formula & space group & system & functional & remark & result & measured \\
\hline
hexagonal titanium (Ti) & P6/mmm, hexagonal & +0.5% uniaxial strain along [1-100] & PET-OMAD-S (machine-learned potential) & - & mean atomic volume 16.5 Å³/atom & unstrained Ti (P63/mmc): volume = 17.66 Å³/atom (diffraction) \\
monoclinic Ti₄Se₅Te₃ & Pm, monoclinic & - & DFT (PBEsol) & - & computed band gap Eg 0.00 eV & - \\
rhombohedral GeBi₂I₂ & R3̄m, rhombohedral & - & DFT-LDA & - & computed band gap Eg 0.00 eV & - \\
trigonal Ti₆NbC & P3̄m1, trigonal & - & r2SCAN meta-GGA & - & computed band gap Eg 0.00 eV & - \\
NaMgCl3 & R-3 & - & DFT (PBEsol) & without LO-TO splitting & highest-frequency Γ mode without LO–TO splitting 310 1/cm & - \\
monoclinic Li₂MnCrO₄ & C2/m, monoclinic & start: r²SCAN & spin-polarised G₀W₀@r2SCAN & - & r²SCAN-based G₀W₀ offset of the lowest unoccupied d level above the conduction band edge 0.00 eV & - \\
rhombohedral Ni₂FeSbO₆ & R3̄, rhombohedral & - & r2SCAN+U & - & calculated density 6.16 g/cm^3; signed distance to the hull of all other phases (positive above) 22 meV/atom & - \\
hexagonal LaCrGe₃ & P6₃/mmc, hexagonal & - & r2SCAN meta-GGA & - & calculated density 6.85 g/cm^3; signed distance to the hull of all other phases (positive above) 4 meV/atom; crystal binding energy relative to isolated atoms 4.31 eV atom⁻¹; density of states at the Fermi level 0.27 per eV per atom & - \\
cubic VFe & Pm3̄m, cubic & - & r2SCAN meta-GGA & - & net spin moment 0.41 μ_B/atom & net moment = 0.41 μB/atom (roughly) \\
ringwoodite (dimagnesium silicate) & - & at 7.5 GPa & BLYP & - & average electron effective mass 0.42 m₀ & - \\
stishovite (silicon(IV) oxide) & - & +2% uniaxial strain along [100] & DFT (PBEsol) & - & polycrystalline shear modulus in the Voigt-Reuss-Hill approximation 209.6 GPa; Hill Young's modulus EH 502.5 GPa; E(ε) − E(0) 2.944 meV/atom; uniaxial stress σ (positive in tension) 6.243 GPa; Hill-averaged Poisson ratio 0.199 & unstrained SiO2 (P42/mnm): Young's modulus = 531 GPa (ultrasonic sound velocities); unstrained SiO2 (stishovite (rutile structure), P42/mnm): shear modulus = 220 GPa (298 K, isotropic average); unstrained SiO2 (stishovite, P42/mnm): Poisson's ratio = 0.217 \\
cubic ScIrS & F4̄3m, cubic & - & r2SCAN meta-GGA & - & mean atomic volume 17.6 Å³/atom & - \\
cubic SrAlTcO₆ & F4̄3m, cubic & - & r2SCAN meta-GGA & - & net spin moment 0.00 μ_B/atom & - \\
NbZrN2 & P4/nmm & - & r2SCAN+rVV10 & - & density of states within about 0.2 eV of the Fermi energy 0.356 states/eV per atom & - \\
trigonal BaAlSiH & P3m1, trigonal & -2.4% uniaxial strain along [0001], other dimensions held & DFT (PBEsol) & - & E(ε) − E(0) 2.524 meV/atom; uniaxial stress σ (positive in tension) -1.597 GPa & - \\
cubic GdPdBi & F4̄3m, cubic & - & r2SCAN meta-GGA & - & net spin moment 0.00 μ_B/atom & - \\
NaLaW2O8 & I-4 & gap: HSE06, wavelength: 589, thickness: 500 & r2SCAN with independent particles and HSE06's gap, where absorption reaches 1 per μm & by direct transitions alone, 0.11 eV above the indirect gap & absorption onset (α = 1 μm⁻¹) 5.82 eV & - \\
Cs2TaVN4 & I-4 & - & DFT-LDA & - & computed band gap Eg 1.21 eV & - \\
orthorhombic CeLaZn₄ & Imm2, orthorhombic & - & MACE-MPA-0 (machine-learned potential) & - & lowest Γ-point phonon frequency excluding acoustic modes (imaginary reported as negative) 54.92 1/cm & - \\
trigonal ScGaN₂ & P3m1, trigonal & - & DFT (PBEsol) & - & harmonic mean of the directional hole effective masses 0.697 m₀ & - \\
rhombohedral Li₄SCl₂ & R3̄m, rhombohedral & - & r2SCAN meta-GGA & - & calculated density 1.69 g/cm^3; signed distance to the hull of all other phases (positive above) 33 meV/atom; crystal binding energy relative to isolated atoms 3.49 eV atom⁻¹ & - \\
LuNbC2 & R-3m & - & a learned potential, quasi-harmonic to first order, on a structure that the potential relaxed and DFT didn't & - & thermal expansion coefficient along the c axis at room temperature from a machine-learned potential 6.9 10⁻⁶/K & - \\
monoclinic LiNiRuO₄ & P2/c, monoclinic & - & r2SCAN+U & - & formation energy from the elements -1.39 eV atom⁻¹ & - \\
RbTaCl6 & C2/c & - & HSEsol & - & formation energy from the elements -1.70 eV atom⁻¹ & RbTaCl6 (phase not stated): formation enthalpy = -1363.9 kJ/mol (single crystal, 298 K) \\
tetragonal KTcO₂F & I4₁/amd, tetragonal & - & r2SCAN+rVV10 & - & calculated density 4.30 g/cm^3; signed distance to the hull of all other phases (positive above) 254 meV/atom; crystal binding energy relative to isolated atoms 4.80 eV atom⁻¹ & - \\
trigonal carborundum (SiC) & P3m1, trigonal & - & HSE06@PBE & - & computed band gap Eg 1.90 eV & SiC (α, P63mc): band gap = 3.1 eV (300 K) \\
LaAlGe & I41md & +3.6% biaxial strain in the (001) plane & DFT (PBEsol) & - & density of states within about 0.2 eV of the Fermi energy 0.280 states/eV per atom; unscreened plasma energy averaged over polarisation directions 1.901 eV; orientation-averaged ρλ product 64.15 10⁻¹⁶ Ω m²; ρ0λ within the basal plane 54.86 10⁻¹⁶ Ω m²; ρλ product along [001] 96.96 10⁻¹⁶ Ω m²; E(ε) − E(0) 22.47 meV/atom & - \\
Fe3Cr3O8 & C2/m & - & r2SCAN+U & - & energy of bipolar splitting 0.00 eV & - \\
anhydrite (anhydrous calcium sulfate) & Cmcm, orthorhombic & - & r2SCAN meta-GGA & - & formation energy from the elements -2.44 eV atom⁻¹ & formation enthalpy = -342.4 kcal/mol (anhydrite, 298 K) \\
GeSSe & - & two-dimensional crystal, two layers, parallel, Se over Ge & SevenNet-l3i5+D3(BJ) (machine-learned potential) & - & bilayer binding energy 0.314 J m⁻² & - \\
tetragonal Ti₂Ag₂Al & I4/mmm, tetragonal & wavelength: 300, thickness: 10 & PBEsol, from the optical spectrum & - & Drude plasma frequency 4.16 eV & - \\
trigonal Zr₁₀AlGaSn₆ & P3̄1m, trigonal & - & DFT (PBEsol) & - & formation energy from the elements -0.72 eV atom⁻¹ & - \\